Computed values

TaNb3P8 (space group P1), (001) biaxial strain, ε = +2.4% by r2SCAN -> mean atomic volume 16.5 Å³ per atom
SiO2 (silicon(IV) oxide) (space group C2221), pressure: 4 GPa by PET-OMAD-S (machine-learned potential) -> mean atomic volume 13.0 Å³ per atom; vs experiment: SiO2 (C2221) at ambient pressure: volume = 15.08 Å³/atom (diffraction)
Na2MnO2 (space group C2/c) by r²SCAN+U -> mean atomic volume 13.3 Å³ per atom
CdBeS2 (space group Pna21) by r²SCAN+rVV10 -> mean atomic volume 18.9 Å³ per atom
Nd5Co21B4 (space group P6/mmm) by r2SCAN -> mean atomic volume 13.1 Å³ per atom; vs experiment: volume = 13.25 Å³/atom (diffraction)
MoN2 (molybdenum dinitride) (space group P63/mmc), pressure: 15 GPa by r2SCAN -> mean atomic volume 9.1 Å³ per atom
TaSnSe2 (space group P-6m2) by PBEsol -> mean atomic volume 22.9 Å³ per atom
C10H14MgN4O8 (space group P-1), (001) biaxial strain, ε = -0.75% by rVV10 -> mean atomic volume 9.2 Å³ per atom; vs experiment: unstrained C10H14MgN4O8 (P-1): volume = 9.69 Å³/atom (293 K, diffraction)